Task: estimate the r2SCAN+rVV10 result for K3TlBr6 (P21/c).
Answer: hole mass (normal to the ab plane) 5.4 m_e, hole mass (along b) 26 m_e and hole mass (along a) 30 m_e

Task: estimate the r2SCAN+U+rVV10 result for monoclinic NaCaMnCl₅ (C2/c).
Answer: Neel temperature 0.86 K, mean field temperature 1.4 K, Curie Weiss temperature -1.7 K and magnon bandwidth 0.15 meV

Task: estimate the LDA result for tetragonal Ga₅SbAs₄ (I4̄).
Answer: lowest optical phonon at the zone centre (negative if imaginary) 80.75 cm⁻¹

Q: What does r2SCAN give for rhombohedral ZnBeS₂ (R3m)?
A: The vibrational free energy (50 K) is 55 meV/atom, the vibrational free energy (100 K) is 53 meV/atom, the vibrational free energy (200 K) is 43 meV/atom, the vibrational free energy (298 K) is 24 meV/atom, the vibrational free energy (600 K) is -73 meV/atom and the vibrational free energy (1000 K) is -257 meV/atom.

Task: estimate the r2SCAN result for NaSrZnBi (F-43m).
Answer: hole mass (harmonic mean over directions) 0.201 m_e

Q: What does r2SCAN give for tetragonal RbLaSi(CN₂)₄ (I4̄)?
A: The static dielectric constant is 10.

Task: estimate the OFR2 result for L12 FePd3 (Pm-3m) (+3% biaxial strain in the (110) plane).
Answer: magnetic moment 1.1 μB per atom
Experimentally, unstrained FePd3 (Cu3Au type, Pm-3m) has a saturation moment per atom of 1 μB (approximate value).

Task: estimate the PBEsol result for NbV2 (Fd-3m).
Answer: formation energy 0.0 eV per atom

Q: What does r2SCAN + SOC give for trigonal Tl₂SnAs₂O₆ (P3̄m1)?
A: The valence spin splitting is 0.00 meV, the valence spin splitting coefficient α is 0.00 eV Å, the conduction spin splitting is 0.00 meV and the conduction spin splitting coefficient α is 0.00 eV Å.

Q: What does r2SCAN+U give for orthorhombic MgMn₂O₄ (Imma) (at 600 K)?
A: The lattice thermal conductivity is 8.1 W/(m K), the isotopically pure lattice thermal conductivity is 8.2 W/(m K), the lattice thermal conductivity in 100 nm grains is 6.0 W/(m K), the lattice thermal diffusivity is 2.3 mm²/s, the isochoric heat capacity is 3.59 MJ/(m³ K) and the heat capacity weighted anharmonic linewidth percent of frequency is 2.0.

Q: What does r2SCAN + SOC give for Mn2HfS4 (P4122)?
A: The orbital moments (spins along c, Hf) is -0.003 μB and the orbital moments (spins along a, Hf) is -0.003 μB.

Q: What does r2SCAN give for Na3AlP3O9N (P213)?
A: The shear modulus is 39.3 GPa, the Young's modulus is 98.0 GPa, the Poisson ratio is 0.25, the density is 2.88 g/cm³, the hydrostatic bulk modulus is 64.6 GPa and the universal anisotropy index is 0.68.

Q: What does r2SCAN give for orthorhombic AgScF₄ (Cmmm)?
A: The electron effective mass is 0.68 electron masses.

Task: estimate the r2SCAN+rVV10 result for orthorhombic Cd₂ZnSe₃ (Imm2).
Answer: calculated least direct gap 1.18 eV
When Cd2ZnSe3 (alloy, P63mc) is measured, the band gap is 1.99 eV (295 K, photoluminescence).

Q: What does r2SCAN give for Co (Fm-3m)?
A: The electrons per atom (filled shells, Co 3d) is 7.8 and the band centre from the Fermi level (filled shells, Co 3d) is -2.98 eV.

Q: What does HSE06 give for Na3WN3 (Cc)?
A: The lattice thermal conductivity in its best direction at 300 K by the Boltzmann equation in HSE06 is 1.68 W/(m K).